formula; symmetry; theory; mean atomic volume [Å^3/atom]; measured
AgBiP₂Se₆; R3̄, no. 148; rVV10; 26.4; volume 25.30 Å³/atom (293 K, diffraction)
A15 Mo₃Al; -; optB88-vdW; 15.3; -